Computed values

Calculations on CaNb₂O₁₁P₂ (space group C2/c, #15) with HSE yield a calculated least direct gap of 4.17 eV and a calculated band gap with spin-orbit coupling of 4.15 eV. With r2SCAN+rVV10 shifted to the HSE06 gap, we obtain for AuKSe₅ (space group Ibam, #72) a refractive index at long wavelengths of 2.70, an electronic permittivity of 7.27, a refractive index at 589 nm of 3.38, a birefringence at long wavelengths of 0.443, a birefringence at 589 nm of 0.923 and an onset of direct absorption at 1 per μm of 1.90 eV. With r²SCAN, we obtain for MoTa₇ (space group Cmmm, #65) a calculated band gap with spin-orbit coupling of 0.00 eV. Calculations on electrons in CoAsS (space group Pmn21) with HSE06+SOC yield a highest power factor over relaxation time (with a coefficient of at least 100 microvolt per K, 300 K) of 7.5 ×10¹⁰ W/(m K² s). With HSE, we obtain for CrRu₂ (space group I4/mmm, #139) a calculated band gap of 0.00 eV. Calculations on GeMg₅Pt₄ (space group P4/mmm, #123) with r²SCAN yield a nearest neighbours (Mg–Pt) of 2.70 Å and a nearest neighbours (Mg–Ge) of 2.86 Å. When CoS2 (Pa-3) is measured, the band gap is 0 eV (a metal, no gap). With B3LYP, we obtain for pyrite CoS₂ a calculated band gap of 0.99 eV. With r²SCAN, we obtain for CrGe₃Nd (space group P6₃/mmc, #194) a mean interband ε2 from 800 to 2500 nm of 25. With r²SCAN, we obtain for Ag₂AsCu₂O₆ (space group C2/m, #12) an elastic constant (C46) of -0.9 GPa. With r2SCAN shifted to the HSE06 gap, we obtain for CuPaS₃ (space group Cmcm, #63) a refractive index at long wavelengths of 3.46, an electronic permittivity of 12.0, a refractive index at 589 nm of 4.52, a birefringence at long wavelengths of 0.131, a birefringence at 589 nm of 0.741 and an onset of direct absorption at 1 per μm of 1.10 eV. With r²SCAN, we obtain for AuN₄NaO₁₂ (space group P2₁/c, #14) a mean Bader basin volume (Na) of 9.5 Å³, a mean Bader basin volume (Au) of 18.3 Å³, a mean Bader basin volume (N) of 5.8 Å³ and a mean Bader basin volume (O) of 15.3 Å³. With PBEsol+D3(BJ), we obtain for Ca₆Cd₂N (space group Fm-3m, #225) (+0.5% isotropic strain within the (111) plane) a calculated band gap of 0.00 eV. With r²SCAN, we obtain for Ta4NbMo3 (space group Pmmm) a bulk modulus of 224 GPa. With HSE06+SOC, we obtain for GaAs0.8125P0.1875/In0.1875Al0.8125P on GaAs(001) an electron barrier from the first layer into the second of -0.233 eV, a hole barrier from the first layer into the second of 0.812 eV, a calculated first layer's gap of 1.46 eV and a calculated second layer's gap of 2.04 eV. Calculations on B₃C₄Tm₄ (space group P-1, #2) with r²SCAN yield a plasma frequency of 3.36 eV, a rms Fermi velocity of 5.99 ×10⁵ m/s, a resistivity times mean free path of 27.5 ×10⁻¹⁶ Ω m², a lowest plasma frequency of 1.91 eV, a highest plasma frequency of 4.07 eV and a resistivity times mean free path along best axis of 19.8 ×10⁻¹⁶ Ω m². With r²SCAN, we obtain for Mn₈Ta₃Zn (space group P3m1, #156) a bulk modulus of 102 GPa.